crystal	symmetry	case	experiment	theory	result
villiaumite (NaF)	-	-	linear thermal expansion coefficient = 32.2 10⁻⁶/K (powder, 303 K, X-ray diffraction), Grüneisen parameter = 1.57 (298.15 K, thermodynamic), heat capacity = 46.85 J/(mol K) (298 K), standard entropy = 51.21 J/(mol K) (298 K)	PET-OMAD-S (machine-learned potential)	directionally averaged linear coefficient of thermal expansion (CTE) at room temperature 34.96 ×10⁻⁶ K⁻¹; average Grüneisen parameter at room temperature 1.619; heat capacity at constant pressure (300 K) 47.70 J/(mol K); S_298.15 52.38 J/(mol K)
Ni5Ga2Te4	P-3m1	-	-	PBEsol+DMFT at 600 K with a fixed double counting	smaller of the magnetic-ion shares of the valence and conduction band edge states in DMFT, taken as 0 when no gap exists or a wide band sets it 0.0 %; electronic heat capacity coefficient by DMFT 15 mJ/(mol K²)
AuInO2	P63/mmc	-	-	PBEsol, harmonic, at constant volume	constant-volume heat capacity at 298 K (PBEsol, harmonic approximation) 82.0 J/(mol K)
hexagonal Zr<sub>5</sub>CuSn<sub>3</sub>	P6<sub>3</sub>/mcm, no. 193	-	-	PET-MAD corrected by r2SCAN, by thermodynamic integration	melting temperature 2081 K; enthalpy of fusion from a DFT-corrected potential 337.5 kJ/mol; volume change on fusion from a machine-learning potential with DFT corrections 7.2 %
rhombohedral CaNi<sub>3</sub>	R-3m, no. 166	double counting: fixed, kelvin: 600	CaNi3 (R-3m): band gap = 0 eV (a metal, no gap), Sommerfeld coefficient = 36.28 mJ/(mol K²) (with spin fluctuations fitted by a separate term, at a low temperature, by heat-pulse relaxation calorimetry, on a single crystal)	PBEsol+DMFT at 600 K with a fixed double counting, paramagnetic	gap in the paramagnetic DMFT spectral function 0.0 eV; ratio of the DMFT effective mass to the band mass 1.9; electronic specific heat coefficient γ per formula unit from dynamical mean-field theory 26.2 mJ/(mol K²); largest PM-state long-lived site magnetic moment along one axis calculated with DMFT 0.2 Bohr magnetons; largest DMFT instantaneous local moment m<sub>inst</sub> along the spin quantisation axis 0.98 Bohr magnetons
cubic NbRu<sub>2</sub>Al	Fm-3m, no. 225	-	-	PET-OMAD-S (machine-learned potential)	lowest ω<sub>opt</sub>(Γ) (< 0 if imaginary) 204.7 cm^-1; directionally averaged linear coefficient of thermal expansion (CTE) at room temperature 6.441 ×10⁻⁶ K⁻¹; average Grüneisen parameter at room temperature 1.701; heat capacity at constant pressure (300 K) 91.08 J/(mol K); S_298.15 102.24 J/(mol K)
3R-CuGaO<sub>2</sub>	-	-	-	PET-OMAD-S (machine-learned potential)	lowest ω<sub>opt</sub>(Γ) (< 0 if imaginary) 121.2 cm^-1; directionally averaged linear coefficient of thermal expansion (CTE) at room temperature 7.290 ×10⁻⁶ K⁻¹; linear thermal expansivity normal to the c-axis at room temperature 10.87 ×10⁻⁶ K⁻¹; c-axis coefficient of thermal expansion (CTE) at room temperature 0.127 ×10⁻⁶ K⁻¹; average Grüneisen parameter at room temperature 1.131; heat capacity at constant pressure (300 K) 78.56 J/(mol K)
TaV3	Fm-3m	-	-	PET-OMAD-S (machine-learned potential)	directionally averaged linear coefficient of thermal expansion (CTE) at room temperature 9.895 ×10⁻⁶ K⁻¹; average Grüneisen parameter at room temperature 1.766; heat capacity at constant pressure (300 K) 96.00 J/(mol K); S_298.15 137.44 J/(mol K)